Simulation summary

Task: estimate the r²SCAN+rVV10 result for CuNi3Fe2(110) surface (#123) (10.5 Å film).
Answer: average DOS within approximately ±0.2 eV of the Fermi level 0.734 states/eV per atom, spin polarisation of the electronic states near the Fermi level -60.02 % and maximum atom-resolved spin moment 3.277 μB

Q: What does HSE06 give for PaOTeBr (#160)?
A: The calculated bandgap in the monolayer limit is 0.95 eV.

Task: estimate the r²SCAN+rVV10 result for hexagonal InGaO3(11-20) covered by L-Mg2NF(001).
Answer: work of separation 2.05 J/m^2, shortest distance across the interface 2.04 Å and interface dipole (ID) -0.94 eV

Task: estimate the HSE06 result for Ho3LiGe2O8F2 (#15) (remark: 4f levels left out).
Answer: calculated bandgap energy 6.18 eV

Q: What does r²SCAN give for PtIrLaP2 (#129)?
A: The E_f is -1.17 eV/atom.

Task: estimate the r²SCAN+rVV10 result for ZnCd5SSe5 (#146) (+0.5% biaxial strain in the (0001) plane).
Answer: mean atomic volume 26.9 A^3/atom

Q: What does r²SCAN give for GaIn7P5As3 (#156)?
A: The a is 4.180 Å, the lattice constant c is 27.52 Å, the D_calc is 4.997 g/cm3 and the ⟨dNN⟩ is 2.540 Å.

Task: estimate the r²SCAN result for I4BrCl (P1).
Answer: calculated bandgap energy 1.63 eV

Task: estimate the r²SCAN result for Pa6NpN12 (R-3).
Answer: magnetization M 0.00 Bohr magnetons per atom

Task: estimate the r²SCAN result for ScSi4B18C (C2/m).
Answer: NN B–C separation 1.65 Å, B–B nearest-neighbor distance 1.70 Å, NN Si–B separation 1.99 Å, Si–Si nearest-neighbor distance 2.31 Å and NN Sc–B separation 2.70 Å

Task: estimate the RPBE result for Heusler SnMnCo2(110) surface.
Answer: ΔE_N (RPBE) -0.81 eV, ΔE_O (RPBE) -0.44 eV and RPBE adsorption energy difference E_ads(N) − E_ads(O) -0.37 eV

Task: estimate the r²SCAN result for CuPd2Fe (#139).
Answer: elastic shear modulus 68.4 GPa, tensile modulus 182 GPa, Poisson ratio (ν) 0.33, D_calc 10.2 g/cm3, bulk modulus (K) 181 GPa and universal elastic anisotropy index 1.5

Q: What does r²SCAN give for NiCo3Si8 (#221)?
A: The ρ(300 K) is 8.6 μΩ-cm.

Q: What does HSEsol+SOC give for a (110)-oriented surface of cadmium fluoride (CdF2) (#136) (18.1 Å film)?
A: The calculated minimum vertical band gap is 4.295 eV.
When bulk CdF2 (Fm-3m) is measured, the smallest direct gap is 8.4 eV.

Task: estimate the HSE06 result for the Zr_Ti defect in ferric titanate (Fe2TiO5) (#15) (1 in 4).
Answer: calculated largest spacing between adjacent energy levels near the Fermi level 3.418 eV, calculated highest occupied to lowest unoccupied eigenvalue gap 3.418 eV, cell spin magnetic moment 0.000 μB and maximum atom-resolved spin moment 4.035 μB
When undoped Fe2TiO5 (Cmcm) is measured, the band gap is 2.18 eV.

Task: estimate the r²SCAN+rVV10 result for SnTlLiS2 (#12).
Answer: E_f -0.73 eV/atom